First-principles data

Calculations on Y6Ge2Se3S in C2/m with HSE yield a theoretical energy band gap of 0.00 eV.
With r²SCAN, we obtain for La2RhZn3Ga4 in P-4m2 a mean Bader charge on lanthanum atoms of 1.50 e, a mean Bader charge on rhodium atoms of -0.97 e, a mean Bader charge on zinc atoms of -0.30 e and a mean Bader charge on gallium atoms of -0.28 e.
With r²SCAN, we obtain for SrPdPtSi2 in I-4m2 a mean Bader charge on strontium atoms of 1.40 e, a mean Bader charge on palladium atoms of -0.69 e, a mean Bader charge on platinum atoms of -1.33 e and a mean Bader charge on silicon atoms of 0.31 e.
With HSE, we obtain for ZnFeSiO4 in Cmcm a max abs(m) in Fe atomic spheres of 3.47 μ_B.
Calculations on La3Si6N11 in P4bm with r²SCAN yield an effective mass of conduction electrons within the a–b plane of 1.8 m_0 and a conduction-band effective mass along c of 31 m_0.
Calculations on CaYPt2 in P4/mmm with r²SCAN yield a D(EF) of 0.40 per eV per atom.
With LDA, we obtain for PbGeTe4 in I422 (biaxial ε∥ = +0.5%, (001) plane) (remark: without LO-TO splitting) a top zone-centre optical mode of 162 cm^-1.
With r²SCAN, we obtain for Ba2Pd3CuSb4 in P-4m2 a Ba 5d partial density of states at the Fermi level per eV per Ba atom of 0.39, a Pd 4d partial density of states at the Fermi level per eV per Pd atom of 0.35, a Cu 3d partial density of states at the Fermi level per eV per Cu atom of 0.16, a Sb 5s partial density of states at the Fermi level per eV per Sb atom of 0.050 and a Sb 5p partial density of states at the Fermi level per eV per Sb atom of 0.58.
Calculations on C18H14F4I2N2S2 in P-1 with r2SCAN+rVV10 yield a G-modulus of 4.9 GPa, a Young's modulus E of 12.5 GPa, a Poisson's coefficient ν of 0.28, a density ρ of 2.08 g/cm3, a K of 9.2 GPa and a universal anisotropy of 3.1.
Calculations on CaNiCuAs2 in I-4m2 with r²SCAN yield an As 4p orbital occupancy per atom of 4.1 and a centroid of the occupied As 4p PDOS (EF = 0) of -4.31 eV.
With r²SCAN, we obtain for La2Pd2In in Cmmm a mean Bader charge on lanthanum atoms of 1.44 e, a mean Bader charge on palladium atoms of -1.08 e and a mean Bader charge on indium atoms of -0.72 e.
Calculations on Ni4CuZn7 in P-1 with r²SCAN yield a resistivity × MFP, worst axis of 12.4 ×10⁻¹⁶ Ω m².
As measured, Sn (Fd-3m) has a volume of 34.19 Å³/atom (diffraction). With GGA-PBEsol, we obtain for alpha-elemental tin a V/N of 34.9 Å3/atom.
Calculations on Ti2Si2O7 in C2/m with GGA-PBEsol yield a cell length a of 6.314 Å, a b lattice parameter of 8.076 Å, a unit-cell parameter c of 4.818 Å, a density ρ of 3.641 g/cm3, a mean NN distance of 1.700 Å and a conventional unit-cell parameter β of 101.6 deg.
With HSE, we obtain for Cs2AgSrF6 in I4/mmm a theoretical energy band gap of 2.63 eV.
Calculations on CaAgGa3 in Cmcm with r²SCAN yield an ε2^inter(3 eV) of 16 and an ε2^inter(5 eV) of 4.9.
With r²SCAN, we obtain for NiPt4Ga in Cmmm (remark: metallic, and in good metals electrons carry most of the heat) a Pugh's ductility index (B/G) of 3.12, a compressional wave velocity of 4.39 km s⁻¹, a transverse wave speed cT of 2.08 km s⁻¹, an average sound speed v_avg of 2.34 km s⁻¹, a Debye temperature of 287 K and a κL,min of 0.81 W m-1 K-1.
With r2SCAN+U, we obtain for Ca2CrHfO6 in P21/c a m*h,b of 4.2 m_0, a mh* (4° from a) of 4.4 m_0 and an effective hole mass along a direction tilted 4° from the normal to the a–b plane of 16 m_0.
Calculations on HgGeF6 in R-3 with PET-MAD-S 1.6 (machine-learned potential) yield a softest optical mode frequency at q = 0 (negative if unstable) of 96.92 cm^-1.
Calculations on ordered ZrIn0.5Ga0.5 in P4/mmm with r²SCAN yield a shortest Zr–Ga bond length of 2.92 Å and a nearest-neighbour spacing d(In–In) of 3.08 Å.
Calculations on CaYPd4Ge2 in P-6m2 with r²SCAN yield a wavelength of the reflectance dip of 480 nm and a reflectance at the local minimum of the reflection spectrum of 29 %.
With r²SCAN, we obtain for RbCs2P in Fm-3m a mh* (harmonic average over directions) of 0.979 m_0.
With r²SCAN, we obtain for GaAlO3 in R32 a shortest Al–O bond length of 1.87 Å and a shortest Ga–O bond length of 1.91 Å.
Calculations on MoPt2Au2 in P-3m1 (-1% uniaxial strain parallel to [1-100]) with vdW-DF3-opt1 yield a V/N of 16.0 Å3/atom.
Calculations on In2Al2AsSb3 in R3m with r²SCAN yield a cell length a of 4.422 Å, a unit-cell parameter c of 43.26 Å, a density ρ of 4.922 g/cm3 and a mean NN distance of 2.636 Å.
Calculations on Ra2ZnF6 in P-3m1 with GGA-PBEsol yield an average electron effective mass of 0.38 m_0.
Calculations on BiRe2O6 in C2/c with r2SCAN+rVV10 yield a ΔHf of -1.66 eV per atom.
Calculations on β-Mn-type Mo3Co2N with r²SCAN yield a ΔHf of -0.15 eV per atom.
Calculations on FeCu3 in I4/mmm (in the unit cell of FeIr3) with HSE yield a theoretical energy band gap of 0.00 eV.
Calculations on Li substituting for W in WAl5 in P6322 (1 out of 8) with r²SCAN yield a cell length a of 4.870 Å, a unit-cell parameter c of 8.889 Å, a mean dopant–neighbour distance over the 12 closest atoms of 2.812 Å and a change in average atomic volume of 0.670 %.
Calculations on NiPt4Zn3 in I4/mmm with r²SCAN yield a main component Vzz of the EFG tensor at Ni of 6.43 ×10²¹ V/m², a quadrupole asymmetry parameter for nickel of 0.26, an abs(CQ) for Ni of 25.2 MHz and a highest ν_NQR(Ni) of 12.7 MHz.
With r²SCAN, we obtain for Ca3Ni2 in Cmmm a main component Vzz of the EFG tensor at Ni of 1.22 ×10²¹ V/m², a quadrupole asymmetry parameter for nickel of 0.48, an abs(CQ) for Ni of 4.78 MHz and a highest ν_NQR(Ni) of 2.48 MHz.